DFT results

Experiment gives Li2NiO2 (Immm) a volume of 9.39 Å³/atom (diffraction). 1T-Li2NiO2 was studied in rigid-ion Morse (force field), where its average volume per atom equals 8.6 Å^3/atom.
CaNiO2 (P4/mmm) was studied in r²SCAN, where its average volume per atom equals 11.4 Å^3/atom.
Measurements on Ni3Sn4 (C2/m) find a volume of 17.86 Å³/atom (diffraction). Ni3Sn4 (C2/m) was studied in r2SCAN+D3, where its average volume per atom equals 17.4 Å^3/atom.
Within HSE, Cu2ZnSiS2Te2 (C2) (biaxial ε∥ = +1.5%, (001) plane) is found to have an average volume per atom of 22.6 Å^3/atom.